Q: What does r2SCAN meta-GGA give for orthorhombic lanthanum gallium oxide La4Ga6O15 in Ima2?
A: The dimensionless Fröhlich coupling strength for electrons is 2.32, the polaron binding energy for electrons is 118 meV, the polaron effective mass m*_p (electron) is 0.62 mₑ, the α_h is 12.4 and the mean polar LO phonon energy is 50 meV.

Q: What does r2SCAN with spin–orbit coupling give for MnZrTe3 in P21/m?
A: The magnetocrystalline anisotropy energy per unit volume is 0.22 MJ/m³ and the anisotropy energy E_ani is 0.18 meV per magnetic atom.

Task: estimate the r2SCAN meta-GGA result for trigonal BiAlTeO6 in P312.
Answer: stiffness matrix element C11 300 GPa, stiffness matrix element C12 122 GPa, stiffness matrix element C13 97.7 GPa, stiffness matrix element C33 200 GPa, stiffness matrix element C44 79.3 GPa and stiffness matrix element C15 29.1 GPa

Q: What does r2SCAN meta-GGA give for IrPS in Pca21?
A: The bulk modulus divided by modulus of rigidity is 1.47, the longitudinal acoustic velocity is 6.43 km s⁻¹, the transverse speed of sound is 3.84 km s⁻¹, the average speed of sound is 4.25 km s⁻¹, the Debye temperature T_D is 511 K and the minimal lattice thermal conductivity (k_min) is 1.3 W m⁻¹ K⁻¹.

Q: What does r2SCAN+rVV10 give for orthorhombic cesium cadmium palladium telluride Cs4CdPdTe4 in Ibam?
A: The volume per atom is 44 Å³ per atom.

Task: estimate the r2SCAN meta-GGA result for orthorhombic scandium aluminum boride ScAlB4 in Cmmm.
Answer: zz component of the Sc electric-field-gradient tensor in its principal axis system -0.70 ×10²¹ V/m², EFG asymmetry (Sc) 0.14, abs(C_Q) for Sc 3.74 MHz, highest ν_NQR(Sc) 0.800 MHz, zz component of the Al electric-field-gradient tensor in its principal axis system 0.32 ×10²¹ V/m² and EFG asymmetry (Al) 0.14

Task: estimate the r2SCAN meta-GGA result for monoclinic Sr-Pt-Cu compound Sr2PtCu in P21/m.
Answer: modulus of rigidity (G) 22.3 GPa, Young's modulus (Y) 56.8 GPa, Poisson ratio 0.27, mass density 6.65 g/cm^3, K 41.3 GPa and A_U 0.27

Task: estimate the HSE06 hybrid DFT result for NiAs-type magnesium telluride in P63/mmc (ε_[1-100] = -0.5%, uniaxial).
Answer: volume per atom 26 Å³ per atom
In the lab, unstrained MgTe (P63mc) shows a volume of 33.00 Å³/atom (diffraction).

Q: What does PBEsol+DMFT give for the (010) face of orthorhombic tantalum manganese boride TaMn2B4 in Immm (6.2 Å thin film)?
A: The largest long-lived d-shell local moment in the paramagnetic state is 2.869 μB and the largest equal-time local magnetic moment of any d shell is 3.189 μB.

Task: estimate the HSE12s result for tetragonal Ta-In compound Ta3In in P4/mmm (ε_[001] = +2.4%, uniaxial).
Answer: calculated electronic band gap 0.0 eV

Q: What does HSE06 with spin–orbit coupling give for holes in CaLaAgF6 in P3 (remark: The holes are so heavy that they may hop rather than move in bands, which the calculation assumes)?
A: The peak thermoelectric power factor per relaxation time at 300 K is 3.8 ×10¹⁰ W/(m K² s), the peak thermoelectric power factor per relaxation time at 600 K is 3.0 ×10¹⁰ W/(m K² s) and the peak thermoelectric power factor per relaxation time at 900 K is 2.5 ×10¹⁰ W/(m K² s).

Q: What does SCAN give for cubic V-Co compound VCo in Pm-3m?
A: The density of states within about 0.2 eV of the Fermi energy is 0.468 states/eV per atom, the average v_F is 3.175 10⁵ m/s, the spin polarisation in the vicinity of the Fermi level is 54.93 % and the highest spin magnetic moment among all atomic sites is 1.550 μB.

Task: estimate the r2SCAN+U result for monoclinic magnesium manganese molybdenum oxide MgMn3Mo4O16 in Cm.
Answer: mass density 4.05 g/cm^3 and signed distance to the hull of all other phases (positive above) 15 meV atom⁻¹

Q: What does r2SCAN+rVV10 give for Ca5Al2Sb6 in Pbam (at 300 K)?
A: The phononic part of the thermal conductivity for heat flow along the crystallographic a axis is 1.5 W m⁻¹ K⁻¹, the κ_L,b is 1.5 W m⁻¹ K⁻¹ and the c-axis phonon thermal conductivity k_ph is 2.8 W m⁻¹ K⁻¹.
Experimentally, Ca5Al2Sb6 (Pbam) has a thermal conductivity of 1.5 W/(m K) (polycrystal, 305 K, less the electrons' part).

Task: estimate the r2SCAN shifted to the HSE06 gap result for monoclinic Bi6MgO8(SO4)2 in C2.
Answer: n(589 nm) at 5° from the a axis 2.03, index of refraction along b at a wavelength of 589 nm 2.10 and refractive index (589 nm, nearly ⊥ ab plane) 2.15

Q: What does DFT (PBEsol) give for SrCa3N2Br2 in Pm?
A: The average distance between Sr and its 3 nearest neighbours is 2.564 Å and the average distance between Ca and its 3 nearest neighbours is 2.457 Å.

Task: estimate the HSE06 hybrid DFT result for tetragonal barium magnesium cadmium arsenide Ba3Mg4Cd2As6 in I4/mmm (carriers: both).
Answer: m_e* (HSE06, lightest direction) 0.24 mₑ, HSE06 conduction-band effective mass in the heavy-mass direction 14.9 mₑ, assured electron density-of-states effective mass (HSE06) 0.52 mₑ, electron complexity factor (HSE06) 1.8, assured n-type complexity factor calculated with the HSE06 hybrid functional 1.8 and minimum vertical separation between the two lowest conduction bands near the CBM (HSE06) 0.10 eV

Q: What does r2SCAN+U+rVV10 give for monoclinic cobalt rhodium chloride Co2RhCl8 in C2/m?
A: The ω_p is 0.29 eV, the RMS Fermi velocity is 0.77 ×10⁵ m/s, the product of resistivity and mean free path is 483 ×10⁻¹⁶ Ω m², the smallest principal plasma frequency is 0.22 eV, the plasma frequency along the direction where it is highest is 0.39 eV and the ρ × λ (best axis) is 296 ×10⁻¹⁶ Ω m².

Q: What does r2SCAN+rVV10 give for rhombohedral mercury thorium chloride HgThCl6 in R-3?
A: The electron effective mass for density of states calculations is 3.1 mₑ, the effective DOS N_c (T = 300 K) is 1.4e+20 cm^-3, the energy separation between the two lowest conduction bands is 1.53 eV, the m_h* is 4.7 mₑ, the hole DOS mass m_dh is 12 mₑ and the effective density of states for holes at T = 300 K is 1e+21 cm^-3.

Task: estimate the r2SCAN meta-GGA result for orthorhombic Ag2CrO4 (silver chromate) in Fddd.
Answer: m_e* along b 0.74 mₑ, electron effective mass along [100] 1.5 mₑ and electron effective mass along c 2.3 mₑ

Q: What does r2SCAN meta-GGA give for orthorhombic NaH2PO4·2H2O in P212121?
A: The vibrational Helmholtz energy A_vib at 50 K is 179 meV atom⁻¹, the vibrational Helmholtz energy A_vib at 100 K is 177 meV atom⁻¹, the vibrational Helmholtz energy A_vib at 200 K is 170 meV atom⁻¹, the vibrational Helmholtz energy A_vib at 298 K is 158 meV atom⁻¹, the vibrational Helmholtz energy A_vib at 600 K is 97 meV atom⁻¹ and the vibrational Helmholtz energy A_vib at 1000 K is -27 meV atom⁻¹.

Q: What does r2SCAN+U give for rhombohedral K2Co(OH)6 in R-3?
A: The closest O–H contact distance is 0.97 Å, the closest Co–O contact distance is 1.89 Å and the closest K–O contact distance is 2.74 Å.

Task: estimate the PET-OMAD-S+D3(BJ) (machine-learned potential) result for orthorhombic Al2Se3 (aluminum selenide) in Pna21 (ε_[100] = +0.8%, uniaxial).
Answer: volume per atom 21 Å³ per atom
Measurements on unstrained Al2Se3 (Cc) find a volume of 24.63 Å³/atom (diffraction).

Task: estimate the r2SCAN+DMFT at 600 K with a fixed double counting, paramagnetic, with an assumed rate for phonons result for DyZr3Ir2 in Pmc21 (remark: with mostly assumed scattering).
Answer: DMFT resistivity at 600 K 75 μΩ cm and DMFT Seebeck coefficient at 600 K -6 uV/K